When Na₂PtS₂ (Immm) is calculated with DFT-HSE06, the calculated electronic band gap is 1.78 eV.
Measurements on CdTe (F-43m) find a volume of 34.01 Å³/atom (diffraction). We ran DFT-r2SCAN on rock-salt CdTe (Fm-3m) and found that its atomic volume is 28.0 A^3/atom.
When IO₃Rb (Cc) is calculated with DFT-r2SCAN, the ε_∞ (r2SCAN) is 2.84.
We ran DFT-r2SCAN on BePd₆TlZn₂ (P4/nmm) and found that its bulk modulus B_0 is 159 GPa.
We ran DFT-PBEsol on InAlN2 (P3m1) (-0.8% biaxial strain in the (0001) plane) and found that its ε_zz (z normal to the (0001) plane) is 0.459 %.
When F₆Fe₂K (Imm2) is calculated with r²SCAN+U, the calculated electronic band gap is 1.01 eV.
When ordered PdI₀.₅Cl₁.₅ (P1) is calculated with r²SCAN+rVV10, the conduction-band effective mass is 0.60 m_e.
When ordered Cs₀.₂₅Rb₀.₅K₀.₂₅Au (P4/mmm) is calculated with DFT-PBE, the magnetization M is 0.00 μB per atom.
We ran DFT-r2SCAN on KZnSb (P63/mmc) and found that its formation enthalpy is -0.52 eV/atom.
When Al₅MoTi₂ (P4/mmm) is calculated with DFT-r2SCAN (remark: doubtful: the average over energy may be far from the value at the Fermi level itself, and can even change the other way), the density of states within about 0.2 eV of the Fermi energy is 0.501 states/eV per atom.
We ran EAM (force field) on AgCoCuMo (F-43m) and found that its lowest q = 0 optical phonon frequency ν_opt (minus sign if imaginary) is 170.1 1/cm.
When Ba₂Br₄Cl₂Sr (Pm) is calculated with DFT-r2SCAN, the formation enthalpy is -2.65 eV/atom.
We ran DFT-r2SCAN on BeF₃Tl (Cmc2₁) and found that its magnetization M is 0.00 μB per atom.
We ran PBEsol+DMFT at 600 K, paramagnetic on KNiO₂ (P2₁/c) (double counting: following, kelvin: 600) and found that its DMFT band gap in the paramagnetic phase is 0.0 eV, its largest long-lived local moment along one axis in paramagnetic DMFT is 1.0 Bohr magnetons and its largest DMFT instantaneous local moment m_inst along the spin quantisation axis is 1.39 Bohr magnetons.
We ran DFT-r2SCAN on RbBiS2 (R-3m) and found that its atomic volume is 28.8 A^3/atom.
We ran DFT-r2SCAN on LuTiVB6 (P6/mmm) and found that its theoretical density is 6.95 g/cm³, its cohesive energy E_c is 6.54 eV/atom and its electronic density of states at the Fermi level N(E_F) is 0.19 per eV per atom.
When MnO₄P (Cmcm) is calculated with DFT-PBE, the atomic volume is 11.2 A^3/atom.
When BiTl (Cmcm) is calculated with r²SCAN+rVV10, the atomic volume is 33.6 A^3/atom.
When C₂Zr₃ (R-3c) is calculated with DFT-PBEsol, the bulk modulus B_0 is 185 GPa.
We ran DFT-r2SCAN on N₂NbY (P6₃/mmc) and found that its theoretical density is 7.16 g/cm³ and its cohesive energy E_c is 6.68 eV/atom.
When BaCd₂P₂ (I4/mmm) is calculated with HSEsol, the formation enthalpy is -0.63 eV/atom.
We ran r²SCAN+U on Co₂O₄Sr (Ama2) and found that its calculated minimum direct band gap is 1.44 eV.
When ordered Sn₀.₂₅Si₀.₇₅ (R3m) is calculated with DFT-r2SCAN, the theoretical density is 3.588 g/cm³, the average nearest-neighbor distance is 2.415 Å, the unit-cell parameter a is 4.043 Å, the c lattice constant is 19.91 Å and the average nearest-neighbor distance at the 4-coordinate Sn site is 2.547 Å.
When CHfMoP (P3m1) is calculated with PW91, the atomic volume is 13.9 A^3/atom.
We ran r²SCAN+U on Cl₃Co₂H (P6₃22) and found that its theoretical density is 2.23 g/cm³ and its energy relative to competing phases is 181 meV atom⁻¹.
We ran r²SCAN+rVV10 on N₂OS₃U₃ (Pmmn) (remark: the magnetic order is undecided) and found that its largest atomic magnetic moment is 1.43 Bohr magnetons, its spontaneous magnetization is 0.33 T, its absolute spin polarisation at the Fermi level is 100 % and its FM stabilisation energy against the most favourable competing order is 4 meV per magnetic atom.
When a two-dimensional (2D) nanosheet of GeSc₂Se₂Te₂ (two monolayers in the same orientation, selenium above tellurium) is calculated with DFT (LDA), the interlayer binding energy E_b of the two sheets is 0.112 J m-2.
We ran phonons alone in r²SCAN, at 300 K on CaCu2Si2 (I4/mmm) and found that its electron MFP at room temperature from r²SCAN is 14.8 nm.
We ran PW91 on ordered InP₀.₅As₀.₅ (P-4m2) and found that its atomic volume is 27.8 A^3/atom.
When O4PY (I41/amd) is measured, the volume is 11.90 Å³/atom (diffraction). When xenotime O₄PY is calculated with DFT-PBE, the atomic volume is 12.2 A^3/atom.
We ran PBEsol with the coupling to phonons on La₂P₂PtRh (P-6m2) and found that its Sommerfeld constant γ is 7.02 mJ/(mol K²).
We ran DFT-PBEsol on a S-Al₂CuMg(001) slab (10.7 Å thin film) and found that its density of states within about 0.2 eV of the Fermi energy is 0.420 states/eV per atom.